First-principles data

1. melt-quenched amorphous O0.6364La0.1818Si0.1818, interstitial chlorine atom (Cl(i)), average over sites: HSE (remark: this method failed its lab check; a learned potential made the glass) ε(0/+1) − Ev 1.79 eV, Ec − ε(0/+1) 4.04 eV, ε(-1/0) − Ev 1.01 eV, Ec − ε(-1/0) 4.82 eV, ε(-1/+1) − Ev 1.40 eV, Ec − ε(-1/+1) 4.43 eV
2. cubic RuSe2, vacancy on the selenium sublattice (V(Se)): HSE ε(+1/+2) − Ev 0.43 eV, Ec − ε(+1/+2) 0.83 eV, ε(0/+1) − Ev 0.62 eV, Ec − ε(0/+1) 0.64 eV
3. LaYBi2 (space group No. 166), under biaxial strain of +1% in the (10-10) plane, other dimensions fixed: r²SCAN wavenumber of the lowest-lying optical phonon at the Brillouin zone centre (negative if imaginary) 79.09 cm⁻¹
4. ScTi2 (space group Cmcm): r²SCAN (remark: The state that began with all its spins parallel has lost its moments, and lies 15 meV per spin above this order in r2SCAN, which is far less than parallel spins do in the model. So its spins don't follow the model, and none of these values can be relied on) paramagnetic Curie temperature θp -445 K, magnon bandwidth W 367 meV, highest magnon speed 130 km/s
5. Rb2ZnBr4 (space group Pnma), (010) surface, ending in Br over Rb2ZnBr2, from the bulk band edges: HSE surface EA 2.41 eV
6. In2Ga3Bi2 (space group No. 12): r2SCAN+rVV10 occupation n_5s per In atom 1.3, centre of gravity of the occupied In 5s states with respect to the Fermi energy -4.62 eV, occupation n_5p per In atom 1.7, occupation n_4s per Ga atom 1.2, centre of gravity of the occupied Ga 4s states with respect to the Fermi energy -5.76 eV, occupation n_4p per Ga atom 1.9
7. LuBi3O6 (space group No. 7): HSE calculated E_gap 3.58 eV
8. Zn2P2S6 (space group No. 12), vacancy on the phosphorus sublattice (V(P)), in the growth limit that most favours this defect: r2SCAN+rVV10 with HSE06 band edges E_form at the VBM (q = +3) 1.33 eV, E_form at the VBM (q = +2) 1.19 eV, E_form at the VBM (q = +1) 0.78 eV, E_form at the VBM (q = 0) 2.51 eV, E_form at the VBM (q = -1) 4.44 eV, E_form at the VBM (q = -2) 6.75 eV
9. kesterite Ag2ZnSiSe4: r²SCAN bulk modulus K 57 GPa
10. Zr2CN (space group P4/mmm): r²SCAN electrical resistivity at 300 K 14.0 uOhm cm
11. NbIr (space group No. 51): r²SCAN volume per atom 15.9 A^3/atom [measured: NbIr (P4/mmm): volume 15.67 Å³/atom (diffraction)]
12. LTT Pr2NiO4: r2SCAN+U (remark: 4f levels left out) calculated E_gap 2.43 eV